Crystal & Space group & Case & Method & Mean atomic volume [Å3/atom] & lab value \\
\hline
alpha-Bi2SeO5 & Aem2 & - & rVV10 & 16 & volume 15.91 Å³/atom (293 K, diffraction) \\
rock-salt KCl & Fm-3m & - & r2SCAN+D3 & 30 & volume 30.94 Å³/atom (diffraction) \\
CaFeOS & P21, No. 4 & - & r2SCAN+rVV10 & 17 & CaFeOS (P63mc): volume 17.29 Å³/atom (293 K, diffraction) \\
caesium silver bismuth chloride double perovskite & Fm-3m, No. 225 & -1.6% biaxial strain in the (001) plane & mBEEF & 32 & unstrained Cs2AgBiCl6 (Fm-3m): volume 31.43 Å³/atom (293 K, diffraction) \\
Pt5Sn2 & P4/mmm, No. 123 & -1% uniaxial strain along [110] & PBEsol & 17 & - \\
LaY3Hf3N8 & Cmc21, No. 36 & - & r2SCAN & 14 & - \\
Mo3Se4 & R-3 & - & r2SCAN & 22 & volume 21.06 Å³/atom (diffraction) \\
Ce2Ru2Tl & Cmmm, No. 65 & - & r2SCAN & 22 & - \\
CaNi5Sn & Pnma, No. 62 & - & r2SCAN & 14 & - \\
Pr3SbSe3 & I4132, No. 214 & - & r2SCAN+rVV10 & 33 & - \\
Ga3BNAs3 & Cm, No. 8 & - & HSE06 & 18 & - \\
Ta6Mn7 & R-3m, No. 166 & - & r2SCAN & 15 & - \\
Hf2SnS2Se4 & P3m1, No. 156 & +3% biaxial strain in the (0001) plane & HSE06+D3(BJ) & 24 & - \\
Zr2GaN & P63/mmc, No. 194 & - & PET-OMAD-S (machine-learned potential) & 16 & - \\
AgInSbS4 & Imma & - & r2SCAN & 23 & - \\
SrMgSbF & P4/nmm, No. 129 & - & r2SCAN & 24 & - \\
GeSi5 & C222, No. 21 & +3% biaxial strain in the (001) plane & PBEsol & 21 & - \\
CsMgZn3As3 & Pmm2 & - & PBEsol+D3 & 23 & - \\
TaWV2C4 & C2/m, No. 12 & - & r2SCAN & 10 & - \\
LaTi2Si2C & P4/mmm, No. 123 & - & PET-OMAD-S (machine-learned potential) & 17 & - \\
NiAuAl2 & R3m, No. 160 & - & HSE12s+SOC & 15 & - \\
Nb3Te0.25Sb0.75 & Pm-3n, No. 223 & disordered solid solution & r2SCAN & 18 & - \\
Co3Pd & P-6m2, No. 187 & - & SevenNet-0 (machine-learned potential) & 12 & - \\
Ba2HfTiO6 & Fm-3m, No. 225 & - & HSE06 & 14 & - \\